First-principles data

When Cr (Im-3m) is measured, the linear thermal expansion coefficient is 6.12 10⁻⁶/K (bcc), the Grüneisen parameter is 0.9, the heat capacity is 24 J/(mol K) (bcc, 293 K) and the standard entropy is 23.8 J/(mol K) (298.15 K, evaluated compilation). With DFT-PBEsol, we obtain for bcc elemental chromium (Cr) a mean linear expansion coefficient α at 300 K of 6.320 ×10⁻⁶ K⁻¹, a mean Gruneisen parameter ⟨γ⟩ (300 K) of 1.615, a C_p(300 K) of 22.55 J/(mol K) and an entropy at 298.15 K of 22.10 J/(mol K).
Calculations on dicalcium plumbide (Ca2Pb) in Pnma with r2SCAN, quasi-harmonic to first order, at constant pressure, with the electrons' part, if any yield a heat capacity at constant pressure at 300 K (r2SCAN) of 73.8 J/(mol K).
Calculations on F8PbSr3 in Pm-3m with DFT-PBEsol yield an average electronic part of the relative permittivity of 2.550, a mean linear expansion coefficient α at 300 K of 18.82 ×10⁻⁶ K⁻¹, a mean Gruneisen parameter ⟨γ⟩ (300 K) of 1.803, a C_p(300 K) of 283.1 J/(mol K), an entropy at 298.15 K of 353.2 J/(mol K) and an isotropically averaged refractive index n(λ → ∞) of 1.597.
Calculations on hafnium diantimonide (HfSb2) in I4/mcm (element: Sb) with PBEsol, harmonic yield a ratio of upper to lower edge frequency of the lowest phonon band gap (PBEsol, 1 if no gap) of 1, a zero-point vibrational energy calculated with PBEsol of 23.0 meV/atom, a harmonic lattice entropy at 298 K from PBEsol phonons of 119.4 J/(mol K), a mean vibration frequency ⟨ω⟩ of antimony atoms with the PBEsol functional of 123 cm^-1, a mean force constant of Sb (PBEsol) of 121 N/m and a one-dimensional root mean square displacement of antimony atoms at 0 K (PBEsol) of 0.0361 Å.